First-principles data

We ran LAK on chalcopyrite-type ZnSnP2 and found that its lattice parameter a is 5.733 Å and its c-axis length is 11.483 Å. Measurements on ZnSnP2 (I-42d) find a = 5.65, c = 11.3 Å. When Ca6As2PCl3 (space group C2/m) is calculated with DFT-HSE06, the calculated smallest direct band-gap energy Eg,dir is 2.27 eV and the calculated band gap including spin-orbit coupling is 2.05 eV. When CoRhGa2 (space group Fm-3m) is calculated with DFT-r2SCAN, the cobalt 3d occupation number per atom is 7.9, the occupied Co 3d band center relative to the Fermi level is -1.93 eV, the rhodium 4d occupation number per atom is 8.4, the occupied Rh 4d band center relative to the Fermi level is -3.10 eV, the gallium 4s occupation number per atom is 1.0 and the occupied Ga 4s band center relative to the Fermi level is -7.97 eV. We ran DFT-HSE06 on a sulfur-on-oxygen substitution in non-crystalline O66.67Hf33.33 (arithmetic mean over sites) (remark: this method failed its lab check; a learned potential made the glass) and found that its (1+/2+) charge transition level above the VBM is 3.00 eV, its (1+/2+) charge transition level below the CBM is 2.62 eV, its (0/1+) charge transition level above the VBM is 1.57 eV, its (0/1+) charge transition level below the CBM is 4.05 eV, its (1-/0) charge transition level above the VBM is 4.86 eV and its (1-/0) charge transition level below the CBM is 0.75 eV. We ran DFT-r2SCAN on NiAs-type BaO (space group P6_3/mmc) and found that its ρ_calc is 6.20 g cm⁻³, its formation energy ΔEcp relative to the most competing phases is 15 meV per atom and its cohesive energy Ec is 5.18 eV atom⁻¹. As measured, BaO (Fm-3m) has a density of 5.992 g/cm³ and a cohesive energy of 235 kcal/mol. When Al4Ti3O12 (space group R-3) is calculated with DFT-PBEsol, the V/N is 9.4 Å^3/atom. When Sr2MnHfS5 (space group Cmc2_1) is calculated with DFT-r2SCAN, the average self-force constant of Sr is 75 N/m, the average self-force constant of Mn is 121 N/m, the average self-force constant of Hf is 155 N/m and the average self-force constant of S is 111 N/m. When Mn6MoO12 (space group R-3) is calculated with DFT-r2SCAN, the magnetization M is 0.00 μB per atom. When NiGe (space group P4/nmm) is calculated with HISS, the softest optical mode frequency at q = 0 (negative if unstable) is 129.1 cm^-1. When a germanium monovacancy in Al2GeSe (space group I-42d) (under the most favorable growth conditions for the defect) is calculated with r2SCAN with HSE06 band edges (remark: further charges may be stable), the ΔHf (EF = E_VBM + Eg/2) is 2.66 eV. When Rb2K6Hg3O (space group C2/m) is calculated with DFT-r2SCAN, the plasma frequency ωp is 1.85 eV, the square root of the mean-square Fermi velocity is 3.30 ×10⁵ m/s, the resistivity–mean free path product (ρλ) is 50.2 ×10⁻¹⁶ Ω m², the lowest plasma frequency ωp is 1.65 eV, the highest plasma frequency ωp in any direction is 2.15 eV and the figure of merit ρλ along the optimal transport axis is 40.4 ×10⁻¹⁶ Ω m². We ran DFT-r2SCAN on NaH4F5 (space group I4_1/a) and found that its nearest-neighbour bond length d(H–F) is 0.97 Å and its nearest-neighbour bond length d(Na–F) is 2.43 Å. We ran DFT-PBEsol on NaCa2SbO (space group P4/mmm) and found that its harmonic mean of the directional hole effective masses is 0.140 m_0, its G_Hill is 45.21 GPa, its VRH Young's modulus is 107.3 GPa, its elastic constant C11 is 116.1 GPa and its elastic constant C12 is 37.15 GPa. When Ni3MnO6 (space group R3) is calculated with DFT-HSE06, the maximum local moment m_max is 2.55 μB, the saturation magnetization is 0.13 T and the ferromagnetic stabilization energy relative to the lowest competing magnetic order is -49 meV per magnetic atom. When CdAlGe3Si3AsS (space group R3m) is calculated with DFT-HSE06, the calculated smallest direct band-gap energy Eg,dir is 1.22 eV. We ran DFT-r2SCAN on NbGe (space group Cmcm) and found that its mean atoms-in-molecules (AIM) basin volume for Nb is 15.6 Å3 and its mean atoms-in-molecules (AIM) basin volume for Ge is 19.0 Å3. When Sc2BiP (space group P63/mmc) is calculated with DFT-r2SCAN, the elastic stiffness constant C11 is 113 GPa, the elastic stiffness constant C12 is 45.8 GPa, the elastic stiffness constant C13 is 71.6 GPa, the elastic stiffness constant C33 is 128 GPa and the elastic stiffness constant C44 is 66.5 GPa. We ran DFT-r2SCAN on Ba2LaRhO6 (space group Fm-3m) and found that its barium 5p occupation number per atom is 5.9, its occupied Ba 5p band center relative to the Fermi level is -12.07 eV, its lanthanum 5d occupation number per atom is 1.4, its occupied La 5d band center relative to the Fermi level is -3.14 eV, its lanthanum 4f occupation number per atom is 0.3 and its occupied La 4f band center relative to the Fermi level is -2.27 eV. We ran AMSET without the carriers' screening of phonons (r2SCAN's bands fitted to HSE06's, with spin-orbit coupling) on LaAgSe2 (space group P-42_1m) and found that its relative contribution of polar optical phonons to hole scattering in the pure crystal at 600 K is 99 %, its AMSET peak σS² along the most favorable axis divided by σS² along the least favorable axis at equal p-type doping and 600 K is 1.1, its doping-optimised p-type AMSET power factor along the most favourable axis at 600 K is 5.1 μW/(cm K²), its AMSET electrical conductivity at 600 K for a hole concentration of 10¹⁹ cm⁻³ is 13 S/cm and its μh (p = 10¹⁹ cm⁻³, 600 K, AMSET) is 8 cm²/Vs. When Ca3PuBr8 (space group R-3m) is calculated with r2SCAN+rVV10, the saturation magnetization is 0.18 T. We ran r2SCAN + SOC on NaBrO4·H2O (space group C2/c) and found that its valence-band spin splitting is 0.00 meV, its valence-band spin-splitting constant is 0.00 eV Å, its conduction-band spin splitting is 0.00 meV and its coefficient α of the linear-in-k spin splitting in the conduction band is 0.00 eV Å. We ran r2SCAN + SOC on conduction-band electrons in AlAsO4 (space group I-4) and found that its Seebeck coefficient at 300 K and a carrier concentration of 1e+18 cm⁻³ is -418 uV/K, its Seebeck coefficient at 300 K and a carrier concentration of 1e+19 cm⁻³ is -227 uV/K and its Seebeck coefficient at 300 K and a carrier concentration of 1e+20 cm⁻³ is -76 uV/K. When LuO2 (space group C2/m) is calculated with BEEF-vdW, the V/N is 12.6 Å^3/atom. We ran DFT-r2SCAN on IrSe2 (space group Pnma) and found that its elastic stiffness constant C11 is 182 GPa, its elastic stiffness constant C12 is 91.8 GPa, its elastic stiffness constant C13 is 65.6 GPa, its elastic stiffness constant C22 is 228 GPa, its elastic stiffness constant C23 is 58.7 GPa and its elastic stiffness constant C33 is 216 GPa.